Calculated properties

compound & symmetry & case & functional & result & lab value \\
\hline
ZnSe & R3m & +1% biaxial strain in the (0001) plane & HSE & lattice constant a 4.068 Å; lattice constant c 39.31 Å; density 5.107 g/cm³; mean distance to the nearest neighbour 2.474 Å; shortest distance from Zn to its first shell of neighbours 2.471 Å; longest distance from Zn to its first shell of neighbours 2.483 Å & unstrained ZnSe (F-43m): density = 5.27 g/cm³ (300 K) \\
Bi2SiO5 & Cmc21 & -1% biaxial strain in the (100) plane & r²SCAN & lattice constant a 15.34 Å; lattice constant b 5.435 Å; lattice constant c 5.287 Å; density 7.925 g/cm³; mean distance to the nearest neighbour 1.893 Å; shortest distance from Si to its first shell of neighbours 1.609 Å & Bi2SiO5 (Cmc21): a = 15.19, c = 5.314 Å (on the paper's own axes) \\
C$_2$N$_4$O$_4$S$_3$ & C2/c & -2% biaxial strain in the (001) plane & HSE06+D3 & lattice constant a 14.11 Å; lattice constant b 8.284 Å; lattice constant c 8.603 Å; density 2.005 g/cm³; mean distance to the nearest neighbour 1.370 Å; shortest distance from N to its first shell of neighbours 1.218 Å & C2N4O4S3 (C2/c): b = 8.436 Å (single crystal, 293 K, single-crystal X-ray diffraction, on the paper's own axes) \\
Ti2Pt9Pd & P4/mmm & Cu substituting for Pt (site 3 of 4), 1 in 18 & r²SCAN & lattice constant a 3.909 Å; lattice constant c 11.76 Å; mean distance from the doped site to its 12 nearest neighbours 2.721 Å; change in volume per atom -0.795 % & - \\
CrRuP & Pnma & - & r²SCAN & lattice constant a 6.177 Å; lattice constant b 3.773 Å; lattice constant c 6.889 Å; density 7.613 g/cm³; mean distance to the nearest neighbour 2.374 Å; shortest distance from Cr to its first shell of neighbours 2.542 Å & - \\
W$_2$Mo$_2$Si$_7$Ge & I4mm & - & r²SCAN & lattice constant a 4.556 Å; lattice constant c 15.71 Å; density 8.438 g/cm³; mean distance to the nearest neighbour 2.591 Å; shortest distance from Ge to its first shell of neighbours 2.612 Å; longest distance from Ge to its first shell of neighbours 2.662 Å & - \\
D024 TiPd$_3$ & - & - & RPBE & lattice constant a 5.597 Å; lattice constant c 9.140 Å & a = 5.49 Å (hP16) \\
pyrite-type MgO$_2$ & - & substitutional Li on the Mg site, 1 in 16 & r²SCAN & lattice constant a 4.833 Å; mean distance from the doped site to its 6 nearest neighbours 2.105 Å; change in volume per atom -0.064 % & - \\
CePd2In & P63/mmc, no. 194 & - & GGA-PBEsol & lattice constant a 4.599 Å; lattice constant c 8.880 Å & a = 4.627, c = 9.198 Å (powder X-ray diffraction) \\
KAgCdS2 & P2/c & - & r²SCAN & lattice constant a 7.136 Å; lattice constant b 5.508 Å; lattice constant c 6.944 Å; density 4.064 g/cm³; mean distance to the nearest neighbour 2.574 Å; β of the conventional cell 104.4 ° & - \\
PtAg$_3$ & Pm$\bar{3}$m & - & r²SCAN & lattice constant a 4.055 Å; density 12.92 g/cm³; mean distance to the nearest neighbour 2.867 Å; shortest distance from Pt to its first shell of neighbours 2.867 Å; longest distance from Pt to its first shell of neighbours 2.867 Å & - \\
L12 Fe$_3$Ga & - & -0.75% uniaxial strain along [111] & GGA-PBEsol & lattice constant a 3.593 Å; density 8.494 g/cm³; mean distance to the nearest neighbour 2.533 Å; shortest distance from Fe to its first shell of neighbours 2.533 Å; longest distance from Fe to its first shell of neighbours 2.548 Å; mean transverse strain 0.162 % & unstrained Fe3Ga (Pm-3m): a = 3.679 Å (diffraction) \\
CuPtF$_6$ & R$\bar{3}$ & substitutional Rh on the Pt site, 1 in 4 & r²SCAN & lattice constant a 4.914 Å; lattice constant c 13.64 Å; mean distance from the doped site to its 6 nearest neighbours 1.971 Å; change in volume per atom -1.972 % & - \\
sylvanite AgAuTe$_4$ & - & - & revPBE+D3 & lattice constant a 8.769 Å; lattice constant b 4.285 Å; lattice constant c 10.052 Å; cell angle β 124.43 degrees & b = 4.478 Å (X-ray structure refinement, on the paper's own axes) \\
Eu$_2$H$_3$Cl & P$\bar{3}$m1 & - & GGA-PBEsol & lattice constant a 3.939 Å; lattice constant c 6.554 Å; density 6.456 g/cm³; mean distance to the nearest neighbour 2.445 Å & - \\
Pb$_3$HgTe$_4$ & P4/mmm & - & r²SCAN & lattice constant a 4.548 Å; lattice constant c 12.90 Å; density 8.289 g/cm³; mean distance to the nearest neighbour 3.187 Å & - \\